First-principles data

At the DFT-r2SCAN level, rhombohedral Ni₉ScSr₂ [R-3m, no. 166] shows a calculated bandgap of 0.00 eV.

At the HISS level, tetragonal ZnPtSc [I4mm, no. 107] shows a calculated bandgap of 0.00 eV.

At the r2SCAN+rVV10 level, C10H6Cl4CuI2N2 [C2/m] shows a calculated bandgap of 1.51 eV.

According to PBE0-1/3, Ag5S2Cl [C2/m] has a calculated bandgap of 3.13 eV.

According to G0W0 from PBE, vacancy-ordered double perovskite cesium tellurium iodide (based on the r²SCAN-rVV10 crystal structure) has a calculated bandgap of 2.09 eV. Measurements on it find an optical gap of 1.59 eV (approximate, UV-visible diffuse reflectance).

At the BEEF-vdW level, monoclinic Zr₄C₂NO [P2/m, no. 10] shows a calculated bandgap of 0.00 eV.

According to HISS, orthorhombic Al₃CuCe [Fmm2, no. 42] has a calculated bandgap of 0.00 eV. As measured, Al3CuCe (tetragonal BaNiSn3 type, I4mm) has a band gap of 0 eV (metallic, no gap).

According to DFT-HSE06, triclinic V₂AgF₁₂ [P-1, no. 2] has a calculated bandgap of 3.02 eV.

According to DFT-HSE06, monoclinic CdAg₂GeTe₂Se₂ [C2, no. 5] has a calculated bandgap of 0.96 eV.

According to optB88-vdW, monoclinic ordered WSe₀.₂₅Te₁.₇₅ [Cm, no. 8] (uniaxial strain ε = -0.8% along [001]) has a calculated bandgap of 0.85 eV.

At the DFT-HSE06 level, IrCu2Zn [I4/mmm] (on the lattice of IrRh2Zn) shows a calculated bandgap of 0.00 eV.

According to DFT (LDA), the (101) surface of CaIr2Zn4 [I4/mmm] (4.1 Å film) has a calculated bandgap of 0.00 eV.

At the r2SCAN+U level, monoclinic TiNiTl₂O₆ [C2/m, no. 12] shows a calculated bandgap of 0.83 eV.

According to DFT-HSE06, LuSc2F9 [R-3] has a calculated bandgap of 8.37 eV.

According to DFT-HSE06, tetragonal LaAs₂O₄Br [P4/mmm, no. 123] has a calculated bandgap of 1.05 eV.

According to DFT-HSE06, hexagonal ordered Hf₂CTe₀.₅Se₀.₅ [P-6m2, no. 187] has a calculated bandgap of 0.00 eV.

According to MN15, gamma-germanium nitride [Fd-3m, no. 227] (uniaxial strain ε = +3% along [111]) has a calculated bandgap of 4.90 eV.

At the DFT-r2SCAN level, cubic ordered Rb₀.₂₅K₀.₇₅H [Pm-3m, no. 221] shows a calculated bandgap of 3.54 eV.

According to DD-RSH-CAM, Cd2HgZnSe4 [P3m1] has a calculated bandgap of 1.35 eV.

At the DFT-HSE06 level, monoclinic BaSF [C2/m, no. 12] shows a calculated bandgap of 3.65 eV. Experiment gives it a band gap of 2.7 eV (optical reflectance).

According to DFT-r2SCAN, orthorhombic Pt₆LaCa₅ [Cmmm, no. 65] has a calculated bandgap of 0.00 eV.

At the DFT-HSE06 level, tetragonal MnNiMg₃₀O₃₂ [P4/mmm, no. 123] shows a calculated bandgap of 4.21 eV.

At the DFT-HSE06 level, orthorhombic RhNi₂Se₄ [Imma, no. 74] shows a calculated bandgap of 0.00 eV.

According to DFT-HSE06, tetragonal RuIr₅Ta₂Ge₄ [I4/mmm, no. 139] (biaxial ε_∥ = +0.8%, (001) plane) has a calculated bandgap of 0.00 eV.